Computed values

Formula  Symmetry  System  Method  Remark  Result  experiment
Zn2Al5  C2/c  -  DFT-r2SCAN  -  mean Bader charge (Zn) -0.53 e; mean Bader charge (Al) 0.21 e  -
Al2PtPd  P4/mmm  -  DFT (LDA)  -  density of states within about 0.2 eV of the Fermi level 0.334 states/eV per atom; mean Fermi velocity 9.290 10⁵ m/s  -
Ba4Zn3Si5  P-6m2  -  DFT-r2SCAN  -  interband ε2 (0.5 eV) 17; interband ε2 (0.75 eV) 13; interband ε2 (1 eV) 7.2; interband ε2 (1.25 eV) 17; interband ε2 (1.5 eV) 14; interband ε2 (2 eV) 9.6  -
Hf2GeN4  Fd-3m  -  DFT-r2SCAN  -  shear modulus 140 GPa; Young's modulus 348 GPa  -
Bi2In2Sb2Te9  Cm  sheet, number of layers: 2  r2SCAN+D3(BJ)  doubtful  surface ionization energy 5.21 eV  -
β-AlInxGa1−xO3 (x = 0.25)/β-Al1.25In0.5Ga0.25O3 interface (substrate: β-Al1.25In0.5Ga0.25O3(001))  -  -  a dielectric-dependent hybrid + SOC  this method failed a lab check: barrier for holes  hole barrier from the first layer into the second 0.036 eV  -
FeCo5Ga4  P4/mmm  -  DFT-r2SCAN  -  field gradient Vzz (Fe) 1.79 ×10²¹ V/m²; field gradient's asymmetry (Fe) 0.00  -
SrMg2FeH8  P-3m1  -  DFT-r2SCAN  -  electron Frohlich coupling 2.16; electron polaron binding 141 meV; electron polaron mass 1.2 m_e; hole Frohlich coupling 6.62; mean longitudinal polar phonon 63 meV  -
Ag2Hg2I3  C2/m  -  r2SCAN+rVV10  -  volume 35.2 Å³/atom  -
CsDy2Ag3Te5  Cmcm  -  r2SCAN+rVV10  4f levels left out  energy above hull 0.0 meV/atom; density 6.97 g/cm³; formation energy with spin-orbit coupling -1.032 eV/atom  -
CoZr4S8  C2/m  -  DFT-r2SCAN  -  states at the Fermi level 0.32 per eV per atom  -
Ba4Ga2O7  P21/c  gallium monovacancy, Wyckoff site 4e at 0.07, 0.07, 0.2, growth conditions giving the lowest defect formation energy  r2SCAN with HSE06 band edges  -  formation energy with Fermi level in mid gap 1.17 eV  -
Rh4Si3As  Pm  -  DFT-r2SCAN  -  states at the Fermi level per eV per atom of its element (Rh 4d) 0.21; states at the Fermi level per eV per atom of its element (Si 3p) 0.12; states at the Fermi level per eV per atom of its element (As 4s) 0.020; states at the Fermi level per eV per atom of its element (As 4p) 0.12  -
cubic perovskite SrSiO3  -  -  r2SCAN0  -  computed least direct gap 7.10 eV; computed band gap with spin-orbit coupling 6.41 eV; density 5.67 g/cm³; energy above competing phases 277 meV/atom  SrSiO3 (monoclinic, C2/c): density = 3.65 g/cm³
CuAsS  R-3m  -  r2SCAN+rVV10  -  formation energy -0.14 eV/atom  CuAsS (Pnma): formation enthalpy = -64.11 kJ/mol (298 K, EMF with Cu+ solid electrolyte)
TaVN2  P31m  constrained to the TaNbN2 lattice  DFT-PBEsol  -  mean distance to the nearest neighbour 2.051 Å; mean distance from the V site to its first shell of neighbours 2.108 Å  -
LiAuCl4  C2/c  -  r2SCAN+rVV10  -  computed least direct gap 1.72 eV; computed band gap with spin-orbit coupling 1.64 eV  -
Ba12Au6Al  Im-3  -  DFT-r2SCAN  -  cohesive energy 3.06 eV/atom; density 6.13 g/cm³; formation energy with spin-orbit coupling -0.501 eV/atom  -
In0.8125Ga0.1875As0.0625P0.9375/In0.6875Ga0.3125As0.5P0.5 interface (substrate: InP(001))  -  -  HSE06 + SOC  -  electron barrier from the first layer into the second -0.186 eV; hole barrier from the first layer into the second -0.186 eV; computed first layer's gap 1.32 eV; computed second layer's gap 0.945 eV  -
LiC6(10-10) surface  P6/mmm  7.5 Å thick film  DFT-PBEsol  -  density of states within about 0.2 eV of the Fermi level 0.307 states/eV per atom  -
Sr2AuAl7  P-4m2  -  DFT-r2SCAN  -  colour CIELAB (L*) 82; colour CIELAB (a*) -1; colour CIELAB (b*) -1; colour CIELAB (C*) 1  -
K2Cu3RuF12  R-3m  -  r2SCAN+U  -  magnetisation 0.13 T  -
MnCo2Al3  Cmmm  -  DFT-HSE06  not the ground state  formation energy -0.31 eV/atom  -
Si impurity on the Ga site at the Au(001)/GaAs(001) interface  -  1.56×10¹⁴/cm²  DFT-r2SCAN  the reference site may not be converged; a lone dopant may differ; an idealized interface; this method failed its lab check on Si and Ge  segregation energy (from the interior of GaAs) -1.13 eV  -